Computed values

Q: What does r²SCAN give for La3RuIn [Pm-3m]?
A: The net magnetic moment is 0.00 μB/atom.

Task: estimate the r²SCAN result for monoclinic Na2TlLuO4 [P2/c].
Answer: formation energy -2.11 eV/atom

Q: What does r²SCAN+rVV10, from the Fermi surface give for 1T-RhTe2?
A: The mean plasma frequency is 5.33 eV.

Task: estimate the LDA result for anti-CdCl2-type Cs2O [R-3m] (under an applied pressure of 4.5 GPa).
Answer: volume 25.4 Å³/atom
Experimentally, Cs2O (R-3m) at ambient pressure has a volume of 33.10 Å³/atom (diffraction).

Task: estimate the PET-OMat-S+D3(BJ) (machine-learned potential) result for a nanosheet of Bi2Se2Te (bilayer, 180° twist, Se on top of Bi).
Answer: binding energy of the two layers 0.332 J/m²

Task: estimate the r²SCAN+rVV10 result for tsumgallite (GaO(OH)).
Answer: density 5.26 g/cm³ and cohesive energy 4.55 eV/atom
Experiment gives it a density of 5.2 g/cm³ (orthorhombic).

Task: estimate the LDA result for a L12 ScIn3(111) slab (film thickness 7.7 Å) (remark: doubtful).
Answer: density of states within about 0.2 eV of the Fermi level 0.684 states/eV per atom

Q: What does r²SCAN+rVV10 give for rhombohedral MgPb2As2 [R-3m]?
A: The net magnetic moment is 0.00 μB/atom.

Task: estimate the PBEsol result for WC-type NbN.
Answer: elastic constant C33 811.2 GPa, elastic constant C44 234.6 GPa, Poisson's ratio (Hill average) 0.225, longitudinal speed of sound in a polycrystal 8.784 km/s, transverse speed of sound in a polycrystal 5.236 km/s and elastic Debye temperature 784.5 K
As measured, NbN (hexagonal epsilon-NbN, P63/mmc) has a Poisson's ratio of 0.272 (ceramic, 300 K, ultrasonic interferometry), a longitudinal speed of sound of 8.77 km/s (ceramic, 300 K, ultrasonic interferometry), a transverse speed of sound of 4.91 km/s (ceramic, 300 K, ultrasonic interferometry) and a Debye temperature of 738 K (ceramic, 300 K, from elastic constants, ultrasonic interferometry).

Q: What does PBEsol give for tetragonal TiAg3 [I4/mmm]?
A: The density of states within about 0.2 eV of the Fermi level is 0.804 states/eV per atom, the mean Fermi velocity is 2.925 10⁵ m/s, the spin polarisation near the Fermi level is 14.37 % and the largest spin moment on one atom is 0.345 μB.

Task: estimate the r²SCAN result for tetragonal Ba4P2O [I4mm].
Answer: electronic permittivity 7.33

Task: estimate the r²SCAN result for tetragonal RbKFe2S4 [P-4m2].
Answer: formation energy -0.97 eV/atom